DFT results

Task: estimate the DFT (r2SCAN) result for CrB-type HfPt.
Answer: volume 18.7 Å³/atom
Experimentally, HfPt (Pm-3m) has a volume of 16.85 Å³/atom (diffraction).